Task: estimate the vdW-DF3-opt2 result for CsHBr2 (I4/mcm) (+0.75% shear strain between [110] and [001]).
Answer: calculated direct band gap 4.304 eV

Q: What does HSE06 give for Se4SiZr (No. 141)?
A: The calculated direct band gap is 1.866 eV, the GH is 35.09 GPa, the Young's modulus E in the Hill approximation is 90.63 GPa, the C11 is 116.5 GPa, the C12 is 25.35 GPa and the C13 is 50.21 GPa.

Task: estimate the WC result for Br3ClCs2Ge (No. 71) (ε_biax = -3% in the (001) plane, all other strains zero).
Answer: calculated direct band gap 1.129 eV

Task: estimate the LDA result for 2H-tungsten(IV) selenide (No. 194) (uniaxial strain ∥ [11-20]: -1.5%).
Answer: calculated direct band gap 1.552 eV
Experimentally, unstrained WSe2 (2H, P63/mmc) has a smallest direct gap of 1.71 eV (77 K, A exciton transition energy, exciton binding not added).

Task: estimate the PBEsol result for scheelite-type barium molybdate(VI) (uniaxial strain ∥ [100]: -1.5%).
Answer: calculated direct band gap 4.009 eV
In the lab, BaMoO4 (I41/a) shows an optical gap of 4.43 eV (at an unstated temperature, by optical absorption, on a single crystal).

Q: What does r2SCAN+rVV10 give for HfSSe (C2/m)?
A: The calculated direct band gap is 0.976 eV.

Q: What does r2SCANh give for AgCsNa2O2 (No. 139)?
A: The calculated direct band gap is 3.397 eV.

Q: What does LDA give for Cd3PbS2Te2 (No. 156)?
A: The calculated direct band gap is 0.235 eV.

Task: estimate the evGW0@r2SCAN result for AsGa2InP2 (No. 119) (under 2 GPa pressure).
Answer: calculated direct band gap 1.881 eV

Q: What does PBEsol give for ordered In0.4Ga0.4Al0.2Sb(100) (No. 119) (4.4 Å thick film)?
A: The calculated direct band gap is 0.893 eV.

Task: estimate the B3LYP result for AsBaHfO8P (No. 8).
Answer: calculated direct band gap 6.764 eV

Task: estimate the r2SCAN result for ordered Ba0.5Ca0.5AgAs (No. 164) (+1% biaxial strain parallel to (11-20)).
Answer: calculated direct band gap 0.170 eV